DFT results

At the PBEsol level, In-site Cd in Zr₂MnIn₂S₆ in C2/m, no. 12 (1 of 6 replaced) (remark: not the ground state) shows a total spin moment ms of the cell of 14.07 Bohr magnetons and a maximum atom-resolved spin moment of 4.072 Bohr magnetons. According to r2SCAN+rVV10 shifted to the HSE06 gap, diphosphorus trisulfide (P₂S₃) in P2₁/c, no. 14 has a refractive index extrapolated to infinite wavelength of 2.51, an ε_inf of 6.29, a RI at 589 nm of 2.66, a birefringence Δn at long wavelengths of 0.366, a refractive-index anisotropy at 589 nm of 0.431 and an Abbe coefficient of 13. According to r2SCAN, PdNiSi₂ in P2₁/m, no. 11 has a relative increase in electrical resistivity with temperature at 300 K of 0.38 % per K, a 77 K resistivity of 2.2 μΩ cm, a resistivity of a 8 nm nanowire along the most favorable of the three axes at 300 K of 23 μΩ cm, a current-weighted average electron MFP ⟨ℓ⟩ at 300 K of 9.0 nm, a Drude lifetime τD at T = 300 K of 12 fs and an electronic contribution to the thermal conductivity at 300 K (Wiedemann–Franz law) of 47 W m⁻¹ K⁻¹. At the r2SCAN+U level, Co₂MgSrF₈ in P2/m, no. 10 shows a stiffness coefficient c11 of 71.8 GPa, a stiffness coefficient c12 of 52.2 GPa, a stiffness coefficient c13 of 52.5 GPa, a stiffness coefficient c22 of 172 GPa, a stiffness coefficient c23 of 49.6 GPa and a stiffness coefficient c33 of 88.3 GPa. According to HSE06+BSE, B1 quicklime (under uniaxial strain of +3% in the [110] direction) has a binding energy of the first direct exciton of 0.472 eV, a lowest bright exciton energy of 5.040 eV and a n_BSE(589 nm) of 2.014. As measured, unstrained CaO (cubic, Fm-3m) has a refractive index of 1.837 (293 K). At the r2SCAN+SOC level, C12H8FeMoN2O4 in P21/m shows a magnetic anisotropy constant K of 0.56 MJ/m³, an anisotropy energy E_ani of 0.99 meV per magnetic atom and a μ₀M_spin of 0.16 T. At the r2SCAN+rVV10 level, Na3Pb2PaSe6 in C2/m shows a hole effective mass along the a axis of 0.42 mₑ, an effective mass of holes in the b direction of 0.56 mₑ and a mh* (⊥ ab plane) of 2.9 mₑ. At the r2SCAN level, Ba3YRhO6 in R-3c (at 300 K) shows a third- to second-order force ratio F3/F2 in percent at classical thermal displacements of 15, a percentage of the inverse lifetime of heat-carrying phonons due to four-phonon collisions of 4 and an off-diagonal contribution to lattice thermal conductivity in percent of 6. At the HSE06 level, Ba2OTe in P4/nmm shows a calculated energy band gap of 2.66 eV. Experiment gives Ba2OTe (P4/nmm) an optical gap of 3.0 eV (approximate value). At the MS2 level, InNaTe₂ in I4/mcm, no. 140 shows a formation energy per atom of -0.60 eV atom⁻¹. At the PBEsol level, Ni₃IrSiGe in P6̄m2, no. 187 shows a spectral reflectance at 589 nm of 51.09 %, a RI at 589 nm of 2.675, an extinction coefficient k at 589 nm of 2.893, a RI at 193 nm of 2.158 and an extinction coefficient k at 193 nm of 2.250. At the r2SCAN level, M'-type gadolinium tantalate shows a modulus of elasticity in shear of 74.4 GPa, a modulus of elasticity in tension of 193 GPa, a ν of 0.30, a ρ of 8.81 g/cm3, a bulk modulus of elasticity of 154 GPa and an AU of 0.28. At the r2SCAN level, a (011)-oriented surface of AlGa₂PtLa in Imm2, no. 44 (half a plane of La termination above Al and, on the other side, half a plane of La termination above Ga) shows an averaged surface energy E_surf of 1.41 J/m^2 and an azimuthally averaged mean surface stress (tensile > 0) of 1.1 N/m. According to DD-RSH-CAM, K2NiF4-type Ca2GeO4 in I4/mmm has a calculated energy band gap of 6.62 eV. According to r2SCAN+rVV10, a-Te₀.₅Sb₀.₂₇Ge₀.₁₇Se₀.₀₆ (remark: a learned potential made the glass) has a harmonic phonon specific heat at 100 K of 0.179 J g⁻¹ K⁻¹, a harmonic phonon specific heat at 150 K of 0.199 J g⁻¹ K⁻¹, a harmonic phonon specific heat at 200 K of 0.207 J g⁻¹ K⁻¹, a harmonic phonon specific heat at 250 K of 0.211 J g⁻¹ K⁻¹, a harmonic phonon specific heat at 300 K of 0.214 J g⁻¹ K⁻¹ and a harmonic phonon specific heat at 400 K of 0.216 J g⁻¹ K⁻¹. According to r2SCAN, ScCuSi in Pnma has a shortest Cu–Si bond length of 2.39 Å and a shortest Sc–Si bond length of 2.78 Å. At the MEAM (force field) level, AlN in R3m (-1.6% uniaxial strain along [0001]) shows an average volume per atom of 10.4 A^3/atom. Measurements on unstrained AlN (P63mc) find a volume of 10.43 Å³/atom (diffraction). At the r2SCAN level, Al₇Pd₁₆Zr₆ in Fm3̄m, no. 225 shows a Fermi-level DOS projected onto Zr 4d orbitals (per eV per Zr atom) of 0.90, a Fermi-level DOS projected onto Pd 4d orbitals (per eV per Pd atom) of 0.21 and a Fermi-level DOS projected onto Al 3p orbitals (per eV per Al atom) of 0.50. At the r2SCAN+U level, Mo₂VCrO₆ in R3, no. 146 (T = 300 K) shows a frequency ω at which the normalized cumulative κL reaches 50% of 82 1/cm and a frequency ω at which the normalized cumulative κL reaches 90% of 212 1/cm. At the r2SCAN level, GeOSe in P4̄, no. 81 shows a formation energy relative to the convex hull of 120 meV atom⁻¹, a cohesive energy Ec of 4.03 eV atom⁻¹ and a ρ of 4.39 g/cm3. At the r2SCAN level, Zn₄Ca₂GeSi₃ in P4̄m2, no. 115 shows a ρλ along the worst axis of 124 ×10⁻¹⁶ Ω m². At the r2SCAN+U level, VNiO₃ in P1̄, no. 2 shows a stiffness coefficient c24 of -4.7 GPa, a stiffness coefficient c25 of 5.6 GPa, a stiffness coefficient c26 of -1.6 GPa, a stiffness coefficient c34 of -10.2 GPa, a stiffness coefficient c35 of -2.6 GPa and a stiffness coefficient c36 of -3.2 GPa. At the r2SCAN level, MgBe2Se3 in Cc shows a modulus of elasticity in shear of 36 GPa and a modulus of elasticity in tension of 91 GPa. At the r2SCAN with HSE06 band edges level, S-site P in Cu₁₀Te₄S₁₃ in Cm, no. 8 (2a site at x = 0.74, y = 0, z = 0.77, growth conditions giving the lowest defect formation energy) (remark: further charges may be stable) shows an E_f(q = -1, EF = E_VBM) of 2.93 eV. According to r2SCAN, Au₆Mn in P4/mmm, no. 123 has a size of the spin moment per manganese atom with spin-orbit interaction included of 4.31 Bohr magnetons. At the r2SCAN+U level, VZrO₃ in Pnma, no. 62 shows a highest magnetic moment on any atom of 2.02 Bohr magnetons, a magnetisation μ0M of 0.00 T and an energy by which FM order is favored over the best competing order of -20 meV per magnetic atom. At the r2SCAN level, InScAg₂S₄ in I4̄, no. 82 shows a single-axis rms displacement u_rms (Ag, 0 K) of 0.059 Å, a single-axis rms displacement u_rms (Sc, 0 K) of 0.052 Å, a single-axis rms displacement u_rms (In, 0 K) of 0.045 Å and a single-axis rms displacement u_rms (S, 0 K) of 0.057 Å. At the r2SCAN level, amorphous Zr₀.₇₈Ni₀.₂₂ alloy (remark: a learned potential made the glass; this method failed its lab check) shows a κ_total(600 K) of 10.2 W m⁻¹ K⁻¹. At the r2SCAN level, Tl3Fe2S4 in Pnma shows a mean combined spin moment of each Fe atom and the polarization it induces of 4.14 Bohr magnetons. According to r2SCAN+rVV10, C10H8CdN6S2 in Cmce has a phonon free energy Fph(50 K) of 180 meV atom⁻¹, a phonon free energy Fph(100 K) of 178 meV atom⁻¹, a phonon free energy Fph(200 K) of 170 meV atom⁻¹, a phonon free energy Fph(298 K) of 157 meV atom⁻¹, a phonon free energy Fph(600 K) of 96 meV atom⁻¹ and a phonon free energy Fph(1000 K) of -25 meV atom⁻¹. According to HSE06, a (110)-oriented surface of orthorhombic indium vanadate (half a plane of In termination above O, from the bulk band edges) has a surface electron affinity of 3.82 eV. According to r2SCAN+rVV10, SnZrMoSe₆ in R3, no. 146 has a lowest Γ-point phonon frequency excluding acoustic modes (imaginary reported as negative) of 44.53 1/cm.